{"formula": "zinc-blende ZnS", "sg": "F-43m", "case": "at 6 GPa", "xc": "GW (G₀W₀@PBE)", "computed band-gap energy [eV]": 3.68, "measured": "ZnS (zincblende, F-43m) at ambient pressure: band gap 3.85 eV (19 K, measured value quoted from literature)"}
{"formula": "GaSnO(BO3)", "sg": "Pnma", "xc": "HSE06", "computed band-gap energy [eV]": 3.93}
{"formula": "cubic perovskite rubidium manganese fluoride", "sg": "Pm-3m, #221", "case": "on the lattice of KMnF3", "xc": "GGA-PBEsol", "computed band-gap energy [eV]": 2.71}
{"formula": "orthorhombic lead sesquioxide (Pb2O3)", "sg": "Pcca, #54", "xc": "HSE06", "computed band-gap energy [eV]": 1.02}
{"formula": "rhombohedral Li2CrS2Cl", "sg": "R-3m, #166", "xc": "r²SCAN", "computed band-gap energy [eV]": 1.83}
{"formula": "cubic perovskite cesium tin iodide", "case": "-1% uniaxial strain along [001]", "xc": "GGA-PBEsol", "remark": "doubtful: the gap is so narrow that the bands may be crossed or inverted", "computed band-gap energy [eV]": 0.06}
{"formula": "InGa7Se7S", "sg": "P3m1", "case": "-1% uniaxial strain along [11-20]", "xc": "revPBE+D3(BJ)", "computed band-gap energy [eV]": 0.89}
{"formula": "orthorhombic CoCrO2(OH)2", "sg": "Pmc21, #26", "xc": "r2SCAN+U+rVV10", "computed band-gap energy [eV]": 1.60}
{"formula": "orthorhombic Cs2Po", "sg": "Pnma, #62", "xc": "HSE06", "computed band-gap energy [eV]": 2.02}
{"formula": "tetragonal NbCo2Cu", "sg": "P4/mmm, #123", "case": "on the lattice of NbCo2Al", "xc": "GGA-PBEsol", "computed band-gap energy [eV]": 0.00}
{"formula": "cubic MgPdAl2", "sg": "Fm-3m, #225", "xc": "r²SCAN", "computed band-gap energy [eV]": 0.00}
{"formula": "monoclinic silica (SiO2)", "sg": "Cc, #9", "case": "at 3 GPa", "xc": "HSE06@PBE", "computed band-gap energy [eV]": 7.80, "measured": "SiO2 (phase not stated) at ambient pressure: band gap 9.0 eV (300 K)"}
{"formula": "w-boron nitride", "case": "+1.5% uniaxial strain along [0001]", "xc": "PW91", "computed band-gap energy [eV]": 5.20, "measured": "unstrained BN (phase not stated): band gap 6.4 eV (300 K, indirect)"}
{"formula": "MnVTe2", "sg": "P-3m1", "xc": "HSE06", "computed band-gap energy [eV]": 1.37}
{"formula": "monoclinic NaPb2SbS4", "sg": "C2, #5", "xc": "r2SCAN+rVV10", "computed band-gap energy [eV]": 0.49}
{"formula": "Ge2Bi2S5", "case": "2D form", "xc": "LDA", "computed band-gap energy [eV]": 0.59}